Simulation summary

compound & space group & system & theory & remark & result & lab value \\
\hline
Mn₃SnO₈ & P2, no. 3 & - & HSE06 & - & calculated Eg^dir 2.39 eV; calculated band gap with SOC 2.22 eV & - \\
SnAu & R3̄m, no. 166 & - & HSE12 & doubtful: it relaxed to a cell whose proportions differ from the given one's by over 8% & cell volume per atom 22 Å^3/atom & SnAu (P63/mmc): volume = 22.35 Å³/atom (diffraction) \\
Rb₃ScNp₂O₉ & P3̄m1, no. 164 & - & HSE06 & - & calculated bandgap energy 3.4 eV & - \\
LaCoB & P4/nmm, no. 129 & - & r²SCAN & - & ρ 6.40 g/cm^3; signed distance to the hull of all other phases (positive above) -8 meV per atom; cohesive energy (E_coh) 5.32 eV/atom; density of states at the Fermi energy 0.51 per eV per atom & - \\
Ti₂Ni₂Sn & P4/mbm, no. 127 & - & r²SCAN & - & density of states at the Fermi level with spin-orbit coupling 0.55 per eV per atom & - \\
C₁₀H₈ClMnN₃O₂ & P1̄, no. 2 & - & r2SCAN+rVV10 & - & mean Bader basin volume V_Bader of Mn 11.2 Å³; mean Bader basin volume V_Bader of C 9.5 Å³; mean Bader basin volume V_Bader of O 17.5 Å³; mean Bader basin volume V_Bader of N 12.1 Å³; mean Bader basin volume V_Bader of H 6.2 Å³; mean Bader basin volume V_Bader of Cl 32.1 Å³ & - \\
ordered Rb₀.₅Na₀.₅ZnP & P3̄m1, no. 164 & P vacancy & r2SCAN with HSE06 band edges & further charges may be stable & unpaired-electron count n_unp at a net charge of +2 1; unpaired-electron count n_unp at a net charge of +1 0.00; unpaired-electron count n_unp at a net charge of -1 2; unpaired-electron count n_unp at a net charge of -2 1 & - \\
Fe5Al3 & Cmmm & - & r²SCAN & - & ρ 5.96 g/cm^3; signed distance to the hull of all other phases (positive above) 49 meV per atom; cohesive energy (E_coh) 4.45 eV/atom; density of states at the Fermi energy 0.54 per eV per atom & - \\